CdAs2 (space group I4122, tetragonal), Pt at the Cd position, 1/8 substitution by MACE-MPA-0 (machine-learned potential) → ΔE_sub 0.30 eV
C15 NbCo2 (space group Fd-3m) by PET-OMat-S (machine-learned potential) → cell volume per atom 12.6 Å3/atom; vs measured: volume = 12.95 Å³/atom (diffraction)
CoO2F2 (space group P2/c, monoclinic) by hybrid DFT (HSE06) → calculated direct gap E_g^dir 4.47 eV
SmFrO2 (space group R-3m, rhombohedral) by DFT (r2SCAN) → formation energy -2.73 eV atom⁻¹
Li2PdO2(001) covered by ThNi2(10-10) by r2SCAN+rVV10 (remark: this method failed a lab check: work of separation) → W_sep 2.18 J/m²
NaNCO (space group Cmcm, orthorhombic) by RPA@r2SCAN → formation energy -0.24 eV atom⁻¹
SnCaSr (space group Pnma, orthorhombic), at T = 600 K by DFT (r2SCAN) → lattice contribution to the thermal conductivity parallel to a 0.93 W/(m·K), lattice contribution to the b-axis thermal conductivity 1.1 W/(m·K), lattice part of the thermal conductivity along c 0.99 W/(m·K)
C2H7N3S2 (space group P-1, triclinic) by r2SCAN+D3(BJ) → formation energy -0.03 eV atom⁻¹
InRh3Hf2 (space group P4/mmm, tetragonal) by DFT (r2SCAN) → interband contribution to ε_2 at 3 eV 14, interband contribution to ε_2 at 5 eV 14
BiLaO2Se (space group Cmcm, orthorhombic) by DFT (r2SCAN) → net magnetization 0.00 μB/atom
La2Rh2AuSi3 (space group Amm2) by DFT (r2SCAN) → minimum rhodium–silicon bond distance d_min 2.42 angstrom, closest Si–Si contact distance 2.47 angstrom, minimum gold–silicon bond distance d_min 2.51 angstrom, minimum lanthanum–silicon bond distance d_min 3.19 angstrom, minimum lanthanum–gold bond distance d_min 3.21 angstrom
Sn4TiO10 (space group P-1, triclinic), neutral vacancy on the Sn sublattice, 1a site (0, 0, 0), Sn-rich conditions by DFT (r2SCAN) → formation energy E_f 10.72 eV
CaGe3Cl8 (space group Cm) by r2SCAN+rVV10 shifted to the HSE06 gap → n (λ = 589 nm, E at 14° to a) 1.97, refractive index at 589 nm at 12° to the c axis 2.03, n (E ∥ b, λ = 589 nm) 2.42
cubic ZrBaO3, vacancy on the Zr sublattice by r2SCAN with HSE06 band edges → number of unpaired electrons in the +2 charge state 0.00, number of unpaired electrons in the +1 charge state 1, number of unpaired electrons in the 0 charge state 0.00, number of unpaired electrons in the -4 charge state 0.00
Sn3GeS2Se6 (space group P3m1) by r2SCANh → calculated energy gap 0.74 eV
AlCdSbSe (space group R3m, rhombohedral), -3% (0001) biaxial strain, out-of-plane dimension fixed by DFT (r2SCAN) → strain energy per atom 21.55 meV per atom, mean biaxial stress (tension positive) -4.236 GPa